Simulation summary

compound & symmetry & case & functional & calculated band gap [eV] & experiment \\
\hline
MgTi2O5 & #4 & - & HSE06 hybrid DFT & 4.63 & MgTi2O5 (alloy, Cmcm): band gap 3.4 eV \\
GaAlTe3 & Cc & - & HSE06 hybrid DFT & 1.42 & - \\
Bi2O2S & #58 & at 3 GPa & DFT (PBEsol) & 0.75 & - \\
C10H11NTe & #2 & - & HSE06 hybrid DFT & 3.77 & - \\